| compound | symmetry | system | method | remark | result | observed |
|---|---|---|---|---|---|---|
| Ni3Ir | Imm2 | - | r2SCAN | - | ħω_p (intraband, unscreened) 4.82 eV; lowest bare plasma energy over all polarisations 3.20 eV; lowest bulk plasmon energy 22.08 eV; plasmonic quality factor −ε1/ε2 at 633 nm 0.55; total solar absorptance of an opaque surface 28 %; visible light transmittance of a 10 nm film 14 % | - |
| CaGe2F6 | C2/c | - | HSE06 | - | calculated minimum direct band gap 5.59 eV; calculated SOC-corrected band gap 5.41 eV | - |
| bixbyite In2O3 | Ia-3 | - | r2SCAN | - | cell volume per atom 13.1 Å^3/atom | volume 12.94 Å³/atom (diffraction) |
| Y3Sc2S7 | C2/m | - | r2SCAN | - | bulk modulus B0 86 GPa | - |
| HfTaC | P3m1 | - | r2SCAN | - | mass per unit volume 13.79 g/cm3; decomposition energy (negative if stable) 78 meV atom⁻¹; cohesive energy per atom 7.99 eV atom⁻¹; N(EF) 0.77 per eV per atom | - |
| ZrSn2O6 | P-31m | - | r2SCAN | - | formation energy -2.40 eV atom⁻¹ | - |
| cotunnite PbCl2 | Pnma | - | LDA | - | calculated minimum direct band gap 3.074 eV | band gap 4.86 eV (probably a direct gap, at an unstated temperature, from optical spectra, on microcrystals embedded in NaCl) |
| hambergite (Be2(BO3)(OH)) | - | conduction-band electrons | r2SCAN+SOC | - | highest power factor normalised by the relaxation time at room temperature 3.2 ×10¹⁰ W/(m K² s); highest power factor normalised by the relaxation time at 900 K 18 ×10¹⁰ W/(m K² s) | - |
| Ba2Ag2Te3 | C2/m | - | r2SCAN+rVV10 | - | energy offset between the first and second valence bands 0.07 eV | - |
| Ca2GeO4 | Pnma | Ge_Ca defect, 4a position (0, 0, 0), optimal growth conditions for forming this defect | r2SCAN with HSE06 band edges | further charges may be stable | midgap formation energy 0.81 eV | - |
| Pd2CuZn | P4/mmm | - | r2SCAN | - | shear modulus G 61.2 GPa; Young's modulus 164 GPa; Poisson's ratio σ 0.34; mass per unit volume 10.5 g/cm3; bulk modulus of elasticity 169 GPa; universal anisotropy 1.6 | - |
| Ba2SrCr2O8 | R3m | neutral Ba vacancy (6-fold site), 26-atom cell | r2SCAN | - | mean outward relaxation of the nearest neighbours around the defect 0.054 angstrom; largest atomic shift in the host crystal 0.170 angstrom | - |
| GaAlB2Sb4 | Pmm2 | +1% equibiaxial strain in (001) | AM05 | - | cell volume per atom 23.4 Å^3/atom | - |
| RbMgInAs2 | C2/m | - | r2SCAN+rVV10 | - | band center ε_4s − E_VBM of occupied As states -9.89 eV; As 4p electron count per atom (filled states) 4.3; band center ε_4p − E_VBM of occupied As states -1.69 eV | - |
| Hf8Si | I4/mmm | - | MACE-MPA-0 (machine-learned potential) | - | formation energy -0.09 eV atom⁻¹ | - |
| HfZr | P4/mmm | - | r2SCAN | - | mass per unit volume 9.78 g/cm3; decomposition energy (negative if stable) 104 meV atom⁻¹; cohesive energy per atom 5.95 eV atom⁻¹; N(EF) 1.41 per eV per atom | - |
| cubic diamond (C) | - | +2.4% equibiaxial strain in (110) | r2SCAN | - | cell volume per atom 5.9 Å^3/atom | unstrained C (Fd-3m): volume 5.67 Å³/atom (diffraction) |
| Sr2CuH5 | Ama2 | - | r2SCAN+rVV10 | - | net magnetic moment μ 0.00 μB per atom | - |
| NaCu2VS4 | P-42m | uniaxial [110] strain of +1.2% | r2SCANh | - | calculated Eg 1.79 eV | - |
| Ag3MnI2F6 | C2/m | - | HSE06 | - | calculated Eg 0.00 eV | - |
| SrRu2IrGa4 | R-3m | Pt substituting for Ir, 1 in 4 | r2SCAN | - | length of lattice vector a 4.221 angstrom; cell parameter along the c axis 27.76 angstrom; average nearest-neighbor distance at the 8-coordinate dopant site 2.624 angstrom; ΔV/V (per-atom volumes) 0.152 % | - |
| UO3 | P212121 | Nb substituting for U, 1 in 8 | HSE06 | doubtful | calculated widest band gap in the vicinity of the Fermi level 2.231 eV | undoped UO3 (Pm-3m): band gap 2.17 eV (experimental value quoted from Idriss) |
| Rb5Np2F12 | C2/m | - | r2SCAN | - | saturation magnetization 0.21 T; electron spin polarisation at εF 100 % | - |
| Ti8VBi2 | C2/m | - | r2SCAN | - | magnitude of CQ(Bi) 122 MHz; maximum bismuth nuclear quadrupole resonance (NQR) frequency 19.3 MHz | - |